Calculated properties

Q: What does PET-OMAD-S (machine-learned potential) give for ordered Sc0.25In0.5Al0.25N (P2/m)?
A: The softest optical mode frequency at q = 0 (negative if unstable) is 122.1 cm⁻¹, the isotropically averaged linear thermal expansion coefficient (TEC) at 300 K is 9.057 10⁻⁶/K, the thermodynamic Grüneisen parameter γ_th at 300 K is 1.843, the isobaric heat capacity C_p at T = 300 K is 40.74 J/(mol K) and the S at 298.15 K is 39.82 J/(mol K).

Q: What does r²SCAN give for TaTiC2 (Pmmn)?
A: The softest optical mode frequency at q = 0 (negative if unstable) is 116.0 cm⁻¹, the isotropically averaged linear thermal expansion coefficient (TEC) at 300 K is 5.589 10⁻⁶/K, the thermodynamic Grüneisen parameter γ_th at 300 K is 1.782, the isobaric heat capacity C_p at T = 300 K is 72.80 J/(mol K) and the S at 298.15 K is 66.84 J/(mol K).

Q: What does r²SCAN give for Ti2N2O (I4/mmm)?
A: The softest optical mode frequency at q = 0 (negative if unstable) is 207.2 cm⁻¹, the isobaric heat capacity C_p at T = 300 K is 88.10 J/(mol K) and the S at 298.15 K is 78.70 J/(mol K).

Q: What does GGA-PBEsol give for ordered IrGa0.5Al0.5 (P4/mmm)?
A: The softest optical mode frequency at q = 0 (negative if unstable) is 91.40 cm⁻¹, the isotropically averaged linear thermal expansion coefficient (TEC) at 300 K is 8.932 10⁻⁶/K, the thermodynamic Grüneisen parameter γ_th at 300 K is 2.339, the isobaric heat capacity C_p at T = 300 K is 47.44 J/(mol K) and the S at 298.15 K is 63.70 J/(mol K).

Q: What does PET-OMAD-S (machine-learned potential) give for chalcopyrite MgSiSb2?
A: The softest optical mode frequency at q = 0 (negative if unstable) is 37.08 cm⁻¹, the isotropically averaged linear thermal expansion coefficient (TEC) at 300 K is 2.366 10⁻⁶/K, the thermodynamic Grüneisen parameter γ_th at 300 K is 0.250, the isobaric heat capacity C_p at T = 300 K is 91.92 J/(mol K) and the S at 298.15 K is 144.52 J/(mol K).

Experimentally, YAlO3 (Pnma) has a heat capacity of 91.3 J/(mol K) (298 K, quoted from Aggarwal et al.). Experimentally, YAlO3 (orthorhombic distorted perovskite (Pbnm), Pnma) has an electronic permittivity of 3.677 (single crystal, along a, 300 K, spectroscopic ellipsometry). Experimentally, YAlO3 (perovskite, Pnma) has a linear thermal expansion coefficient of 9 10⁻⁶/K (single crystal).
Task: estimate the GGA-PBEsol result for YAlO3 (P21/m).
Answer: softest optical mode frequency at q = 0 (negative if unstable) 91.23 cm⁻¹, relative permittivity ε_r (electronic contribution, averaged over directions) 3.359, isotropically averaged linear thermal expansion coefficient (TEC) at 300 K 3.913 10⁻⁶/K, thermodynamic Grüneisen parameter γ_th at 300 K 0.735, isobaric heat capacity C_p at T = 300 K 91.25 J/(mol K) and S at 298.15 K 82.65 J/(mol K)

Task: estimate the r²SCAN result for ScGe2TaO6 (Amm2).
Answer: softest optical mode frequency at q = 0 (negative if unstable) 87.78 cm⁻¹, isotropically averaged linear thermal expansion coefficient (TEC) at 300 K 4.106 10⁻⁶/K, thermodynamic Grüneisen parameter γ_th at 300 K 0.521, isobaric heat capacity C_p at T = 300 K 196.6 J/(mol K) and S at 298.15 K 216.4 J/(mol K)

Task: estimate the r²SCAN result for TiOsTe (F-43m).
Answer: softest optical mode frequency at q = 0 (negative if unstable) 188.3 cm⁻¹, isotropically averaged linear thermal expansion coefficient (TEC) at 300 K 6.684 10⁻⁶/K, thermodynamic Grüneisen parameter γ_th at 300 K 1.746, isobaric heat capacity C_p at T = 300 K 70.41 J/(mol K) and S at 298.15 K 92.79 J/(mol K)

Q: What does r²SCAN give for MgHf3N (Pm-3m)?
A: The softest optical mode frequency at q = 0 (negative if unstable) is 123.0 cm⁻¹, the isotropically averaged linear thermal expansion coefficient (TEC) at 300 K is 7.172 10⁻⁶/K, the thermodynamic Grüneisen parameter γ_th at 300 K is 1.503, the isobaric heat capacity C_p at T = 300 K is 113.10 J/(mol K) and the S at 298.15 K is 158.30 J/(mol K).

Q: What does PET-OMAD-S (machine-learned potential) give for YCoC2 (Amm2)?
A: The softest optical mode frequency at q = 0 (negative if unstable) is 194.4 cm⁻¹, the isotropically averaged linear thermal expansion coefficient (TEC) at 300 K is 4.206 10⁻⁶/K, the thermodynamic Grüneisen parameter γ_th at 300 K is 0.786, the isobaric heat capacity C_p at T = 300 K is 73.76 J/(mol K) and the S at 298.15 K is 75.72 J/(mol K).

Experimentally, RuTe2 (Pa-3) at ambient pressure has a heat capacity of 72.42 J/(mol K) (powder, 298.15 K, adiabatic calorimetry) and a standard entropy of 94.95 J/(mol K) (powder, 298.15 K, adiabatic calorimetry).
Q: What does r²SCAN give for RuTe2 (Pa-3) (at 2 GPa)?
A: The softest optical mode frequency at q = 0 (negative if unstable) is 106.1 cm⁻¹, the isotropically averaged linear thermal expansion coefficient (TEC) at 300 K is 6.898 10⁻⁶/K, the thermodynamic Grüneisen parameter γ_th at 300 K is 1.513, the isobaric heat capacity C_p at T = 300 K is 71.34 J/(mol K) and the S at 298.15 K is 96.03 J/(mol K).

Q: What does PET-OMAD-S (machine-learned potential) give for Ti2RuRh (Fm-3m)?
A: The softest optical mode frequency at q = 0 (negative if unstable) is 169.0 cm⁻¹, the isotropically averaged linear thermal expansion coefficient (TEC) at 300 K is 9.272 10⁻⁶/K, the thermodynamic Grüneisen parameter γ_th at 300 K is 2.041, the isobaric heat capacity C_p at T = 300 K is 94.92 J/(mol K) and the S at 298.15 K is 123.96 J/(mol K).